Compound & Symmetry & Case & Theory & Result & observed \\
\hline
monoclinic bismuth chromite & C2 & - & r2SCAN+U & largest atomic moment 2.12 μB; magnetisation 0.39 T; lead of parallel spins over the best other order 10 meV per magnetic atom & BiCrO3 (C2/c): saturation moment per atom = 0.01 μB (in a saturating field, approximate weak net moment of antiferromagnet, below 120 K); BiCrO3 (C2/c): ordered moment = 2.55 μB (for Cr, by neutron diffraction) \\
ScRuSi & P-62m & - & r2SCAN meta-GGA & resistivity at 300 K 89 μΩ cm & - \\
cubic palladium & Fm-3m & +0.5% [111] uniaxial strain & GFN1-xTB (tight binding) & energy relative to the unstrained cell 0.076 meV/atom; uniaxial stress, positive in tension 0.321 GPa & - \\
cubic Cd4SnSiO8 & F-43m & - & WC & theoretical smallest direct gap 0.347 eV & - \\
monoclinic NiAlF5 & C2/m & -1.6% equibiaxial strain in (001) & CHGNet 0.3.0 (machine-learned potential) & energy relative to the unstrained cell 4.396 meV/atom; mean in-plane stress, positive in tension -4.009 GPa & - \\
rhombohedral Pt17Ag8Ge3 & R32 & - & r2SCAN+rVV10 & volume 16 Å³ per atom & - \\
trigonal KLa2PaO6 & P-3m1 & temperature: 300 & DFT (PBEsol) & share of the heat-carrying phonons' scattering that is by four-phonon collisions at 300 K by the Boltzmann equation in PBEsol 9 %; free path beyond which half of the heat is carried at 300 K by the Boltzmann equation in PBEsol 13.5 nm & - \\
hexagonal Ga2TeSe & P6_3mc & isolated sheet, thickness of 2 layers & PET-MAD-S 1.6+D3(BJ) (machine-learned potential) & cleavage energy 0.3 J/m² & - \\
B2 rhodium aluminide & - & - & DFT (PBEsol) & volume 13 Å³ per atom & - \\
Ti3Ni3BeSi2 & P-62m & - & r2SCAN meta-GGA & net magnetic moment 0.0 μB per atom & - \\
tetragonal Sr2ZnN2 & I4/mmm & - & DFT (PBEsol) & lowest optical phonon at the zone centre (negative if imaginary) 110.1 cm⁻¹; mean lattice thermal conductivity at 300 K 6.555 W/(m K); lattice thermal conductivity across the c axis at 300 K 5.948 W/(m K); lattice thermal conductivity along the c axis at 300 K 7.769 W/(m K); mean lattice thermal conductivity at 300 K with a single isotope of each element 6.710 W/(m K) & - \\
tetragonal TaW2C & I4/mmm & - & r2SCANh & formation energy -0.3 eV per atom & - \\
AgSbP2Se6 & P21 & - & G0W0@r2SCAN (with r2SCAN's spin-orbit coupling added) & theoretical least direct gap by G0W0 with spin-orbit coupling 1.82 eV; theoretical excess of the least direct gap over the band gap by G0W0 with spin-orbit coupling 0.02 eV & - \\
Na4Ba3S5 & R-3m & - & r2SCAN+rVV10 & density 3.33 g/cm³; cohesive energy 4.07 eV/atom & - \\
tetragonal ScTiSi & P4/nmm & - & r2SCAN meta-GGA & formation energy -0.7 eV per atom & - \\
D022-TiGa3 & I4/mmm & - & rev-vdW-DF2 & formation energy -0.4 eV per atom & - \\